crystal; space group; system; lab value; theory; remark; result
Sc4Mg3Pd; P4/mmm; -; -; r²SCAN; -; "mean field temperature 85 K; Curie Weiss temperature 70 K; magnon bandwidth 241 meV"
In₂Pd₃Mg₃; Immm, no. 71; -; -; r²SCAN; -; "mean Bader basin volume (Mg) 6.2 Å³; mean Bader basin volume (Pd) 26.6 Å³; mean Bader basin volume (In) 25.2 Å³"
AlCr₂W; Fm3̄m, no. 225; -; -; r²SCAN; -; "states at Fermi level with spin-orbit coupling 0.09 per eV per atom; cohesive energy with spin-orbit coupling 4.59 eV/atom"
cubic MgAl₂O₄(100)/face-centered cubic Pt(100) stack; -; -; -; r2SCAN+rVV10; "an idealized interface; this method failed its lab check"; "inverse interface capacitance with frozen ions 1.5 m²/F; added equivalent oxide thickness with frozen ions 0.5 Å"
ZnAg₂Zr₃; P4/mmm, no. 123; -; -; r²SCAN; -; volume 19.6 Å³/atom
SrBa₂NSb; P4/mmm, no. 123; -; -; optPBE-vdW; -; volume 32.0 Å³/atom
tetragonal Sn(101)/rutile-type IrO₂(100) stack, coincidence cell 2; -; -; -; r2SCAN+rVV10; -; "work of separation 2.58 J/m²; shortest distance across 2.08 Å; contact potential -2.00 eV"
Ca2Ag4InAl3; P-4m2; -; -; r²SCAN; -; "elastic constant (C11) 92.6 GPa; elastic constant (C12) 38.5 GPa; elastic constant (C13) 61.8 GPa; elastic constant (C33) 94.2 GPa; elastic constant (C44) 23.3 GPa; elastic constant (C66) 22.6 GPa"
ordered IrGa₀.₅Al₀.₅; P4/mmm, no. 123; -; -; r²SCAN; -; "electrons per atom (filled shells, Ir 5d) 8.2; band centre from the Fermi level (filled shells, Ir 5d) -4.09 eV; electrons per atom (filled shells, Ga 4s) 1.0; band centre from the Fermi level (filled shells, Ga 4s) -9.22 eV; electrons per atom (filled shells, Ga 4p) 2.2; band centre from the Fermi level (filled shells, Ga 4p) -5.91 eV"
ordered Ge₀.₅Si₀.₅; C2/m, no. 12; at 300 K; -; r²SCAN; -; "lattice thermal conductivity 45 W/(m K); isotopically pure lattice thermal conductivity 50 W/(m K); lattice thermal conductivity in 100 nm grains 11 W/(m K); lattice thermal diffusivity 28 mm²/s; isochoric heat capacity 1.63 MJ/(m³ K); heat capacity weighted anharmonic linewidth percent of frequency 0.38"
quadruple perovskite Fe₄Cu₃TbO₁₂; -; -; -; r²SCAN; -; "Neel temperature without 4f moments 605 K; mean field temperature without 4f moments 836 K; Curie Weiss temperature without 4f moments -874 K; magnon bandwidth 99 meV; fastest magnon speed 31 km/s"
Ba4EuPt3O12; C2/m; -; -; r²SCAN; -; "electrons per atom (filled shells, Pt 5d) 7.6; band centre from the Fermi level (filled shells, Pt 5d) -4.08 eV; electrons per atom (filled shells, O 2p) 5.0; band centre from the Fermi level (filled shells, O 2p) -3.08 eV"
Ga₅Yb; I4/mmm, no. 139; n-type carriers; -; r2SCAN+SOC; The undoped crystal's own electrons and holes change the coefficient by 10 μV/K or more up to 10²¹ per cm³ at 300 K, up to 10²¹ at 600 K and up to 10²¹ at 900 K, and the second set's often at heavier doping and lower temperature too. Those values hang on the overlap, and on giving electrons and holes the same relaxation time. r2SCAN can close a real gap; "Seebeck coefficient at 300 K (doping 1e+18 per cm³) -26 μV/K; Seebeck coefficient at 300 K (doping 1e+19 per cm³) -26 μV/K; Seebeck coefficient at 300 K (doping 1e+20 per cm³) -25 μV/K; Seebeck coefficient at 300 K (doping 1e+21 per cm³) -11 μV/K"
C11H11IN2O2; P-1; -; -; r2SCAN+rVV10; -; "mean Bader basin volume (C) 9.6 Å³; mean Bader basin volume (H) 6.1 Å³; mean Bader basin volume (O) 17.5 Å³; mean Bader basin volume (N) 12.4 Å³; mean Bader basin volume (I) 43.4 Å³"
CsSc4Se6; C2/m; -; -; r²SCAN; -; "density 4.49 g/cm³; energy above competing phases 4 meV/atom; cohesive energy 4.84 eV/atom; states at Fermi level 0.27 per eV per atom"
InCuSr₂O₃S; P4/nmm, no. 129; -; -; r2SCAN+D3(BJ)-ATM; -; lowest optical phonon at the zone centre (negative if imaginary) -27.59 cm⁻¹
Pu₃TlRb₃Se₈; R3̄m, no. 166; -; -; r2SCAN+rVV10; -; "mean Bader charge (Rb) 0.80 e; mean Bader charge (Tl) 0.79 e; mean Bader charge (Pu) 1.80 e; mean Bader charge (Se) -1.08 e"
hollandite-type Mn₄AgO₈; -; (110) slab, top layer O, then Mn; -; r²SCAN; -; work function 6.87 eV
LuOs2Ge2; I4/mmm; -; -; MGGAC; -; density of states within about 0.2 eV of the Fermi level 0.640 states/eV per atom
bixbyite indium oxide; -; migration of the F interstitial, 1- charge state; -; RPA+ on r2SCAN's orbitals; this method missed its lab check; migration barrier (in all three dimensions) 1.79 eV
a-ZrO₂/BiNb interface; -; -; -; r²SCAN; a learned potential made the glass; "work function of the parted electrode 4.16 eV; unrelaxed work of separation 0.244 J/m²"
orthorhombic zinc monoantimonide; Pbca, no. 61; -; bulk modulus 54.8 GPa (roughly, at 300 K, from ultrasonic elastic constants); HSE06+D3; -; bulk modulus 63 GPa
Li2C5O5·2H2O; C2/c; -; -; r2SCAN+rVV10 shifted to the HSE06 gap; -; "computed onset above band gap 0.16 eV; onset of direct absorption at 10 per μm 2.70 eV; direct absorption at 589 nm 0.00 per μm; efficiency of an ideal solar cell 0.5 μm thick by direct absorption 10.8 %"
CsSbSe₂; P3̄m1, no. 164; -; CsSbSe2 (P21/c): density 4.92 g/cm³ (direct density measurement); r²SCAN; -; "density 3.76 g/cm³; energy above competing phases 76 meV/atom; cohesive energy 2.84 eV/atom"